Computed values

La2MgMnSe5 (#36) / r²SCAN / distance to the next valence band of its spin 0.07 eV
RbLaW2O8 (#12), tungsten-site niobium, Wyck. 4h, x/a = 0, y/b = 0.34, z/c = 0.5 / r²SCAN with HSE06 band edges / unpaired electrons (charge +2) 1 / unpaired electrons (charge +1) 0.00 / unpaired electrons (charge 0) 1 / unpaired electrons (charge -1) 0.00
Cs2LaBiSe4 (#10) / r²SCAN+rVV10 / nearest neighbours (Bi–Se) 2.98 Å / nearest neighbours (La–Se) 3.02 Å / nearest neighbours (Cs–Se) 3.57 Å
Ga6Al (#125) / r²SCAN / unscreened plasma energy of free electrons 6.58 eV / least unscreened plasma energy over polarisations 6.48 eV / lowest plasmon 13.79 eV / plasmonic quality −ε1/ε2 at 633 nm 1.3 / sunlight absorbed by an opaque piece 16 % / daylight through a 10 nm film 8 %
SrGeP2 (#122) / SevenNet-0 (machine-learned potential) / volume 24.2 Å³ per atom
Zn3Fe4Mo6O24 (#2) / r²SCAN+U / elastic constant (C45) -0.5 GPa / elastic constant (C46) -1.3 GPa / elastic constant (C56) 5.3 GPa
BaSi2O2N2 (Pbcn), Ba vacancy / r²SCAN with HSE06 band edges (remark: further charges may be stable) / zero phonon line (electron capture at charge -1) 3.48 eV / relaxation energy (electron capture at charge -1) 1.02 eV / mean phonon energy (electron capture at charge -1) 85 meV / lower bound on the Huang Rhys factor (electron capture at charge -1) 12.0 / classical barrier to nonradiative capture (electron capture at charge -1) 1.49 eV / emission peak if radiative (electron capture at charge -1) 2.46 eV
Ba3Lu4O9 (#155), (0001) plane strained biaxially by -2% / r²SCAN / volume 15.7 Å³ per atom [experiment: unstrained Ba3Lu4O9 (R3): volume = 16.24 Å³/atom (diffraction)]
CoNi5Zn4 (#123) / r²SCAN / nearest neighbours (Co–Ni) 2.44 Å / nearest neighbours (Ni–Zn) 2.49 Å
defect chalcopyrite CdGa2S4 (I-4) / r²SCAN / formation energy -0.84 eV per atom
Ca2Cu3InGa4 (#115) / r²SCAN / width of hyperbolic range 0.00 eV / mean interband ε2 from 800 to 2500 nm 31
K3Pr2YS6 (#12) / PET-OMat-S (machine-learned potential) / volume 27.9 Å³ per atom
Mn2TeS6 (#12), T = 600 K / r²SCAN+rVV10 / median speed (heat carriers along the best direction) 2.6 km/s / median lifetime (heat carriers along the best direction) 4.6 ps
Y2RuGeSi (C2/m) / r²SCAN / elastic constant (C11) 169 GPa / elastic constant (C12) 75.1 GPa / elastic constant (C13) 49.7 GPa / elastic constant (C22) 189 GPa / elastic constant (C23) 69.9 GPa / elastic constant (C33) 202 GPa
CaNiAl3 (#62) / r²SCAN / nearest neighbours (Ni–Al) 2.35 Å / nearest neighbours (Ca–Ni) 3.05 Å
LaAgSn (#62), 119Sn Mössbauer resonance / r²SCAN / isomer shift against CaSnO3 or SnO2 (Sn) 1.77 mm/s / quadrupole splitting (Sn) -0.56 mm/s / field gradient Vzz (Sn) 5.89 ×10²¹ V/m² / field gradient's asymmetry (Sn) 0.97
LaCo3Sn2 (#194) / r²SCAN / nearest neighbours (Co–Sn) 2.53 Å / nearest neighbours (Co–Co) 2.55 Å / nearest neighbours (La–Sn) 3.23 Å
Sc4Bi3 (#220) / r²SCAN+rVV10 / net magnetic moment 0.43 μB per atom
Mn3Co2RhAs3 (Amm2) / r²SCAN / log moment slope with log volume 1.40 / hydrostatic bulk modulus 116 GPa
Ba2CdS3 (#62) / r²SCAN+rVV10 (remark: without LO-TO splitting) / highest zone-center phonon frequency 301 cm⁻¹
Mg2Rh5GaB2 (#127) / r²SCAN + SOC (remark: The undoped crystal's own electrons and holes change the coefficient by 10 μV/K or more up to 10²¹ per cm³ at 300 K, up to 10²¹ at 600 K and up to 10²¹ at 900 K, and the second set's often at heavier doping and lower temperature too. Those values hang on the overlap, and on giving electrons and holes the same relaxation time. r2SCAN can close a real gap) / undoped conductivity over relaxation time (300 K) 320 ×10¹⁸ per Ω m s / undoped conductivity over relaxation time (600 K) 320 ×10¹⁸ per Ω m s / undoped conductivity over relaxation time (900 K) 320 ×10¹⁸ per Ω m s
Ca2FeSbO6 (I4/m) / r²SCAN+U shifted to the HSE06 gap / onset of direct absorption at 1 per μm 4.09 eV / calculated onset above band gap 0.55 eV / onset of direct absorption at 10 per μm 4.37 eV / direct absorption at 589 nm 0.00 per μm / efficiency of an ideal solar cell 0.5 μm thick by direct absorption 0.0 %
B2 LuCd / r²SCAN / bulk modulus 69 GPa
KCdFe2Br8 (#12) / r²SCAN+U+rVV10 / calculated band gap 0.00 eV